Calculated properties

In the lab, SbTeI (C2/m) shows a formation enthalpy of -55.9 kJ/mol (at 298 K, by electromotive force measurements). r2SCAN+D4 predicts that SbTeI [Pnma] has a ΔE<sub>f</sub> of -0.26 eV/atom. DFT (r2SCAN) gives Mg2Al2Ta2O9 [P-3c1] a ΔE<sub>f</sub> of -2.94 eV/atom. DFT (r2SCAN) predicts that Pd<sub>2</sub>HfO<sub>6</sub> [Pmn2<sub>1</sub>] has a ΔE<sub>f</sub> of -1.54 eV/atom. DFT (r2SCAN) gives Ba2SnMo2N4 [P21] a ΔE<sub>f</sub> of -0.71 eV/atom. DFT (r2SCAN) predicts that ZrTi<sub>2</sub>S [Pnma] has a ΔE<sub>f</sub> of -0.95 eV/atom. DFT (r2SCAN) predicts that LiCu<sub>2</sub>Ge [Fm-3m] has a ΔE<sub>f</sub> of -0.17 eV/atom. PET-OMat-S (machine-learned potential) gives MnFe<sub>3</sub> [P4/mmm] a ΔE<sub>f</sub> of 0.04 eV/atom. DFT (r2SCAN) gives MnCo<sub>5</sub>Ga<sub>4</sub> [P4/mmm] (remark: doubtful) a ΔE<sub>f</sub> of -0.21 eV/atom. DFT (r2SCAN) predicts that Li<sub>2</sub>GeTeO<sub>6</sub> [R3] has a ΔE<sub>f</sub> of -1.74 eV/atom. DFT (r2SCAN) gives Sc<sub>6</sub>Al<sub>2</sub>O [Fm-3m] a ΔE<sub>f</sub> of -0.98 eV/atom. DFT (r2SCAN) gives Ti5C4N [R-3m] a ΔE<sub>f</sub> of -1.19 eV/atom. r2SCAN+rVV10 predicts that Sr<sub>3</sub>Ca<sub>3</sub>TiS<sub>8</sub> [R-3m] has a ΔE<sub>f</sub> of -2.24 eV/atom.